DFT results

When L10 NiCu [P4/mmm, tetragonal] is calculated with r2SCAN meta-GGA (remark: without LO-TO splitting), the highest Γ-point phonon frequency is 287 1/cm.

When CaNb2O6 [P-31m] is calculated with HSE06 hybrid DFT (remark: without LO-TO splitting), the highest Γ-point phonon frequency is 757 1/cm. As measured, CaNb2O6 (Pbcn) has a highest zone-centre phonon of 904 cm⁻¹ (powder, FT-Raman at room temperature).

When K2Zr3OF12 [R-3m, rhombohedral] is calculated with r2SCAN meta-GGA (remark: without LO-TO splitting), the highest Γ-point phonon frequency is 667 1/cm.

When La17Sc15O48 [P-1] is calculated with r2SCAN meta-GGA (remark: without LO-TO splitting), the highest Γ-point phonon frequency is 663 1/cm.